{"formula": "RbBi4Se7", "sg": "C2/m", "xc": "r²SCAN", "rigidity modulus [GPa]": 13, "Young's modulus [GPa]": 32}
{"formula": "Y2HfTaN4", "sg": "P2/m", "xc": "r²SCAN", "reflectivity at 450 nm [%]": 30, "reflectivity at 550 nm [%]": 73, "reflectivity at 633 nm [%]": 81, "reflectivity at 650 nm [%]": 82}
{"formula": "ordered PtSb0.75As0.25", "sg": "P-6m2, no. 187", "xc": "r²SCAN", "shortest Pt–Pt bond length [angstrom]": 2.67, "Pt–Sb nearest-neighbor distance [angstrom]": 2.72, "Pt–As nearest-neighbor distance [angstrom]": 2.73}
{"formula": "Ba3P2Se8", "sg": "P21/c, no. 14", "case": "potassium-for-barium substitution (KBa), site 4e at 0.42 0.52 0.33", "xc": "HSE06", "remark": "further charges may be stable", "(0/-1) level relative to the valence band maximum [eV]": 0.07, "(0/-1) level's depth below the conduction band minimum [eV]": 1.97}
{"formula": "cubic ScPt3(100)/cubic NaCl(100), coincidence cell 2", "xc": "r2SCAN+rVV10 with HSE06 band edges", "remark": "this method failed a lab check: a barrier's change between two metals on one substrate", "n-SBH [eV]": 3.23, "p-SBH [eV]": 3.45}
{"formula": "SrAu2SnSe4", "sg": "I222, no. 23", "case": "aluminum-for-tin substitution (AlSn)", "xc": "r2SCAN+rVV10 with HSE06 band edges", "(0/-1) level relative to the valence band maximum [eV]": 0.04, "(0/-1) level's depth below the conduction band minimum [eV]": 1.27}
{"formula": "CoC4N2H4Cl2", "sg": "Cmmm", "case": "(021) surface, ending in 0.5 Cl (out of C2Cl) over 2 H, C2Cl0.5 (out of C2Cl) and CoN2", "xc": "r2SCAN+rVV10", "average surface stress (fxx + fyy)/2 (positive in tension) [N/m]": 0.2}
{"formula": "ordered Hf0.5Zr0.375Ti0.125", "sg": "Pmn21, no. 31", "case": "tungsten-for-zirconium substitution (WZr) (site 1 of 2), 1 in 12", "xc": "r²SCAN", "electronic density of states near the Fermi level (within about 0.4 eV) [states/eV per atom]": 0.978}
{"formula": "YCuS2", "sg": "P212121", "xc": "r²SCAN", "centre wavenumber of the strongest Raman band [cm-1]": 281, "percentage contribution of the strongest mode to the total integrated Raman intensity": 17, "Raman efficiency of the strongest peak [×10⁻⁹ per cm per sr]": 860, "total Raman scattering efficiency S [×10⁻⁹ per cm per sr]": 5100, "average electronic dielectric constant": 7.80}
{"formula": "ordered In0.2Al0.8Sb", "sg": "Imm2, no. 44", "case": "at 300 K", "xc": "r2SCAN+rVV10", "50% thermal conductivity accumulation frequency at 100 nm grain size [cm-1]": 69, "90% thermal conductivity accumulation frequency at 100 nm grain size [cm-1]": 123}
{"formula": "HoVO4", "sg": "I41/amd", "xc": "r²SCAN", "incompressibility [GPa]": 147, "observed": "bulk modulus 143 GPa (powder, high-pressure X-ray diffraction in argon)"}
{"formula": "zinc-blende gallium monophosphide", "sg": "F-43m, no. 216", "case": "vacancy–hydrogen complex (V_{Ga}–H_{i})", "xc": "HSE06", "(0/-1) level relative to the valence band maximum [eV]": 0.46, "(0/-1) level's depth below the conduction band minimum [eV]": 1.78, "(-1/-2) level relative to the valence band maximum [eV]": 0.77, "(-1/-2) level's depth below the conduction band minimum [eV]": 1.47}
{"formula": "orthorhombic zinc silicon nitride", "sg": "Pna21, no. 33", "case": "nitrogen-on-silicon antisite defect (NSi), in the growth that favours it most", "xc": "r2SCAN with HSE06 band edges", "formation energy at the VBM for charge state +1 [eV]": 6.80, "formation energy at the VBM for charge state 0 [eV]": 8.97, "formation energy at the VBM for charge state -1 [eV]": 12.21, "formation energy at the VBM for charge state -2 [eV]": 16.11, "formation energy at the VBM for charge state -3 [eV]": 20.76}
{"formula": "Cs2NaLuAs2", "sg": "Ibam, no. 72", "xc": "r2SCAN+rVV10", "me* along c [m0]": 0.31, "electron effective mass along a [m0]": 0.51, "effective electron mass in the b direction [m0]": 1.1}
{"formula": "Rb4CuSi2O7", "sg": "P-1, no. 2", "xc": "r2SCAN+U", "incompressibility [GPa]": 38}
{"formula": "AcPtSn2", "sg": "Cmcm, no. 63", "xc": "r²SCAN", "calculated VBM–CBM gap [eV]": 0.00}